| Formula | Space group | Case | Theory | Remark | Result | observed |
|---|---|---|---|---|---|---|
| GaMoSi | #153 | (0001)-oriented surface, 13.2 Å film | GGA-PBE | - | mean distance to the nearest neighbour 2.575 Å; distance between the film's outermost nuclei 11.31 Å; shortest distance between two atoms 2.488 Å | - |
| CrNpS3 | Pnma | - | r²SCAN | - | density 6.79 g/cm³; cohesive energy 4.97 eV/atom | - |
| FeZnCsTe3 | #25 | - | r2SCAN linear response, Monte Carlo | - | Néel temperature by linear response 457 K | - |
| Ca2N | R-3m | at 1 GPa | GGA-PBE | - | volume 23 Å³/atom | Ca2N (R-3m) at ambient pressure: volume 24.02 Å³/atom (298 K, diffraction) |
| cristobalite-type boron phosphate | #82 | +1.5% biaxial strain in the (100) plane | optB88-vdW | - | computed smallest direct gap 7.415 eV | - |
| AuCsCl2 | #166 | no spin | r2SCAN+rVV10 | - | density 5.03 g/cm³; cohesive energy 3.13 eV/atom | - |
| Zr2HfCN2 | I4/mmm | - | GGA-PBEsol | - | lowest optical phonon at the zone centre (negative if imaginary) 158.9 cm⁻¹; resistivity from phonons at 300 K (in the basal plane) 11.60 μΩ cm; resistivity from phonons at 300 K (along c) 14.50 μΩ cm; electron-phonon coupling constant λ 0.484; electrons' mean free path at 300 K 8.479 nm | - |
| RhMg2B6 | #65 | - | PBEsol, quasi-harmonic to first order | - | mean linear thermal expansion at 300 K by PBEsol 7.8 10⁻⁶/K; mean linear thermal expansion from 300 to 1000 K by PBEsol 10.0 10⁻⁶/K; mean Grüneisen parameter at 300 K by PBEsol 1.46; thermal pressure coefficient at 300 K by PBEsol 4.25 MPa/K | - |
| NbTiSbO6 | #2 | - | r²SCAN | - | computed band gap 2.6 eV | - |
| TlKI2 | #123 | element: Tl | PBEsol, harmonic | - | frequency of the lowest optical phonon at the zone's centre by PBEsol (negative if imaginary) 15 cm⁻¹; highest phonon at Γ without the LO shift by PBEsol 96 cm⁻¹; lowest phonon among the waves that double the cell (negative if imaginary) by PBEsol 13 cm⁻¹; most imaginary phonon (negative, or 0 if there is none) by PBEsol 0 cm⁻¹; top of the phonon spectrum by PBEsol 118 cm⁻¹; mean phonon frequency by PBEsol 57 cm⁻¹ | - |
| Be6NbO10B | #3 | - | r²SCAN | - | density 3.29 g/cm³; energy above competing phases 54 meV/atom; cohesive energy 6.41 eV/atom | - |
| Gd2Ni2Ga | Immm | - | r²SCAN | - | energy of formation -0.5 eV/atom | - |
| barium tellurite (BaTeO3) | #160 | - | HSE | - | computed band gap 2.2 eV | BaTeO3 (P21/m): band gap 3.7 eV (powder, diffuse reflectance) |
| half-Heusler NiTiSi | - | - | WC | - | mean electron mass 0.88 m_e | - |
| Bi2AuNiMn2 | #115 | - | r²SCAN | - | computed band gap 0.0 eV | - |
| molybdenum (Mo) | #229 | - | GGA-PBEsol | - | lattice constant a 3.132 Å; density 10.38 g/cm³; mean distance to the nearest neighbour 2.712 Å; mean distance from Mo to its 8 nearest neighbours 2.712 Å | a = 3.15 Å (bcc, 298 K), density 10 g/cm³ |
| TiRuPtSi2 | I-4m2 | on the lattice of ZrRuPtSi2 | GGA-PBEsol | - | lowest optical phonon at the zone centre (negative if imaginary) 69.23 cm⁻¹ | - |
| HfGeTe | #129 | no spin | GGA-PBE | - | density 8.72 g/cm³; cohesive energy 4.86 eV/atom; states at Fermi level 0.23 per eV per atom | HfGeTe (tetragonal, P4/nmm): density 9.88 g/cm³ (X-ray density) |
| Nb2S4IBr3 | Cm | - | HSE | - | computed least direct gap 1.57 eV | - |
| lead iodide (PbI2) | #58 | - | r2SCAN+rVV10 | - | volume 44 Å³/atom | PbI2 (R-3m): volume 41.84 Å³/atom (diffraction) |
| HgAuRa2 | #225 | - | r²SCAN | - | volume 37 Å³/atom | - |
| PbMn2O4 | C2221 | - | r2SCAN+U+rVV10 | - | volume 12 Å³/atom | - |
| ScAlGaN3 | P3m1 | - | PET-MAD-S 1.6 (machine-learned potential) | - | volume 10 Å³/atom | - |
| RbLiMoO4 | Cm | - | r²SCAN | - | density 3.21 g/cm³; cohesive energy 5.07 eV/atom | - |
| argutite (germanium dioxide) | - | +4.5% biaxial strain in the (100) plane | PET-OMAD-S (machine-learned potential) | - | volume 10 Å³/atom | unstrained GeO2 (P42/mnm): volume 9.23 Å³/atom (diffraction) |
| TiZrC2 | I41/amd | - | WC | doubtful: it includes the strain energy of another functional's geometry | energy of formation -0.9 eV/atom | - |
| TiS | P-6m2 | - | GFN1-xTB (tight binding) | - | lowest optical phonon at the zone centre (negative if imaginary) 244.6 cm⁻¹ | - |
| CsClF | #139 | - | r²SCAN | - | electronic permittivity by r2SCAN 2.63 | - |
| tetragonal lanthanum oxychloride | #129 | - | GGA-PBEsol | - | lowest optical phonon at the zone centre (negative if imaginary) 115.3 cm⁻¹ | - |
| VNiGa | F-43m | - | r²SCAN | - | net moment 0.0 μB/atom | - |
| YThPt2Ge4 | Immm | - | r²SCAN | - | energy of formation -0.9 eV/atom | - |
| tetradymite Bi2Te2S | - | - | r2SCAN+rVV10 | - | static permittivity 60 | - |